Calculated properties

At the an estimate of Ce³⁺'s light (PBEsol ΔSCF and a learned potential's force constants) level, Lu2Si4CN6 (#14) shows an estimated width of each of Ce³⁺'s two emission bands at 300 K of 227 meV.
According to an estimate of Ce³⁺'s light (r2SCAN+U ΔSCF and a learned potential's force constants), Be2Y2SiO7 (#4) has an estimated width of each of Ce³⁺'s two emission bands at 300 K of 222 meV.